C4H14Cl2CoN2O6 (P21/c) was studied in HSE06, where its mean atomic volume equals 11.0 Å^3/atom. When C4H14Cl2CoN2O6 (P21/c) is measured, the volume is 10.00 Å³/atom (120 K, diffraction).
Within rSCAN, CrB-type YGe ((001) in-plane biaxial strain of +1.6%) is found to have a mean atomic volume of 23.2 Å^3/atom.
Within r²SCAN, TiV2Pd8 (C2/m) is found to have a mean atomic volume of 14.7 Å^3/atom.
Y2TiPt4Si3 (P-4m2) was studied in r²SCAN, where its mean atomic volume equals 17.6 Å^3/atom.
Within HSE06, V4ZnAlC2 (P-6m2) (+3% [1-100] uniaxial strain) is found to have a mean atomic volume of 11.9 Å^3/atom.
Ti2WCo3AlGe2 (Pm) was studied in PET-OMat-S (machine-learned potential), where its mean atomic volume equals 13.7 Å^3/atom.
Within r²SCAN+rVV10, CuPd3O8 (C2/m) is found to have a mean atomic volume of 11.1 Å^3/atom.
Within r²SCAN+U, NiIn3O6 (P-31m) is found to have a mean atomic volume of 13.1 Å^3/atom.